CHGNet 0.3.0 (machine-learned potential) run on hcp yttrium finished: V/N = 32.9 Å³ per atom [expt.: volume = 33.01 Å³/atom (diffraction)]
DFT-PBEsol run on CoCuSn2 (#164) finished: V/N = 17.3 Å³ per atom
DFT-r2SCAN run on bcc metallic lithium, -1.5% biaxial strain in the (111) plane finished: V/N = 20.6 Å³ per atom [expt.: unstrained Li (Im-3m): volume = 21.61 Å³/atom (293 K, diffraction)]
r²SCAN+rVV10 run on lithium trifluoroberyllate (#9) finished: V/N = 11.5 Å³ per atom
MACE-MPA-0 (machine-learned potential) run on LaCd2Ge2 (#164) finished: V/N = 25.6 Å³ per atom
DFT-r2SCAN run on EuTcO3 (#140) finished: V/N = 12.3 Å³ per atom
rev-vdW-DF2 run on cuprous aluminum tetrabromide (#112) finished: V/N = 28.4 Å³ per atom [expt.: volume = 29.04 Å³/atom (293 K, diffraction)]
r²SCAN+rVV10 run on lutetium monotelluride (#194) finished: V/N = 27.1 Å³ per atom [expt.: LuTe (Fm-3m): volume = 26.48 Å³/atom (diffraction)]
r²SCAN+rVV10 run on HgIn2Te4 (#121) finished: V/N = 35.0 Å³ per atom [expt.: HgIn2Te4 (I-4): volume = 33.81 Å³/atom (diffraction)]
DFT-PBEsol run on sodium monoxide (#225), -3% uniaxial strain along [001] finished: V/N = 13.9 Å³ per atom [expt.: unstrained Na2O (Fm-3m): volume = 14.25 Å³/atom (diffraction)]
DFT-r2SCAN run on AgFeF4 (#148) finished: V/N = 14.0 Å³ per atom
DFT-r2SCAN run on La5LuIn2 (#139) finished: V/N = 31.7 Å³ per atom
SevenNet-0+D3(BJ) (machine-learned potential) run on rock-salt NaCl (Fm-3m), +1.5% biaxial strain in the (001) plane finished: V/N = 22.2 Å³ per atom [expt.: unstrained NaCl (Fm-3m): volume = 22.19 Å³/atom (diffraction)]
DFT-PBE run on zinc-blende InP (F-43m), at 4 GPa finished: V/N = 24.9 Å³ per atom [expt.: InP (F-43m) at ambient pressure: volume = 25.27 Å³/atom (diffraction)]
DFT-PBE run on AcS (#225) finished: V/N = 28.2 Å³ per atom
DFT-PBE run on LaLuO2F2 (#166) finished: V/N = 14.5 Å³ per atom